DFT results

At the DD-PBE0 level, elemental chlorine (#64) (at 1.5 GPa) shows a computed E_gap of 5.23 eV.
According to LDA, Ge4S2SeTe (Cm) (at 2 GPa) has a computed E_gap of 0.00 eV.
At the DD-r²SCANH level, lanthanum yttriate (#164) (uniaxial strain ε = +2% along [0001]) shows a computed E_gap of 6.33 eV.
At the HISS level, SrAgZn2In (100) (#44) (film 6.5 angstroms in thickness) shows a computed E_gap of 0.00 eV.
According to HSE, Li2Sr3Sc2O5Te2 (#139) has a computed E_gap of 3.21 eV.
According to HSE, BaPb2HgF8 (#47) has a computed E_gap of 4.02 eV.
At the HSE level, Rb3BAs2 (C2/c) (at 1.5 GPa) shows a computed E_gap of 2.23 eV.
According to r²SCAN+rVV10, La2In5Bi5 (C2/m) has a computed E_gap of 0.00 eV.
According to vdW-DF-C09, Ca3Ti2O7 (#139) (in the Sr3Ti2O7 lattice) has a computed E_gap of 1.86 eV. Experimentally, unstrained Ca3Ti2O7 (Cmc21) has a band gap of 3.94 eV (single crystal, 300 K, optical absorption).
At the HSE level, orthorhombic GeS (Pnma) (on the r2SCAN+rVV10 structure) shows a computed E_gap of 1.70 eV. Experiment gives GeS (Pnma) a band gap of 1.6 eV.
According to GGA-PBEsol, LuInSc2Tl4Se8 (#12) (at 0.5 GPa) has a computed E_gap of 0.00 eV.
At the r²SCAN+D4 level, NaSrZnAs (#44) shows a computed E_gap of 0.63 eV.
According to HSE, ordered Cd0.5Zn0.5Se0.5Te0.5 (#24) (at 4 GPa) has a computed E_gap of 1.76 eV.
According to HSE12, Pd2NiAu (#123) has a computed E_gap of 0.00 eV.
At the r²SCANh level, InGa3P3Sb (R3m) shows a computed E_gap of 0.49 eV.
According to vdW-DF-C09, In2Al2B3N7 (#44) has a computed E_gap of 1.71 eV.
According to HSE, Sc2W2BC2 (#1) ((001) in-plane biaxial strain of +1.6%) has a computed E_gap of 0.00 eV.
According to G0W0 from r²SCAN, orthorhombic palladium diselenide (structure relaxed at the r²SCAN level) has a computed E_gap of 0.88 eV. Experiment gives PdSe2 (Pbca) a band gap of 0.4 eV (distorted pyrite-type orthorhombic).
According to BLYP, BAl4As4Sb (#119) has a computed E_gap of 0.53 eV.
At the HSE level, CoPaUS4 (#2) shows a computed E_gap of 0.40 eV.
According to HSE, RaSrPdF6 (#41) has a computed E_gap of 4.03 eV.
At the HSE level, C2H9N9O (#2) shows a computed E_gap of 5.55 eV.
At the r²SCAN level, Na15SrIn4O9F11 (#6) shows a computed E_gap of 1.45 eV.
At the HSE level, Cs2CeAg2S4 (#12) shows a computed E_gap of 1.44 eV.
According to HSE, Li4FeSi2O7 (#9) has a computed E_gap of 3.88 eV.
At the HSE level, X1-lanthanum monosilicate shows a computed E_gap of 6.23 eV. Experiment gives it an optical gap of 4.94 eV (undoped, indirect-allowed Tauc plot, diffuse reflectance).
At the TM level, C14H4Te12 (#2) shows a computed E_gap of 0.32 eV.
At the r²SCAN level, ordered Hg0.25Zn0.75P2 (#7) shows a computed E_gap of 0.89 eV.
At the r²SCAN level, ordered Mg0.75Zn0.25O (#166) (uniaxial strain ε = -1.6% along [1-100]) shows a computed E_gap of 4.11 eV.
At the HSE level, NdMo2SbO9 (C2/c) (remark: 4f levels left out) shows a computed E_gap of 4.28 eV.
At the r²SCAN level, Ca6Ag2Hg (#71) shows a computed E_gap of 0.00 eV.
At the HSE level, gallium trifluoride (#63) shows a computed E_gap of 7.73 eV. In experiments on GaF3 (R-3c), the band gap is 9.8 eV.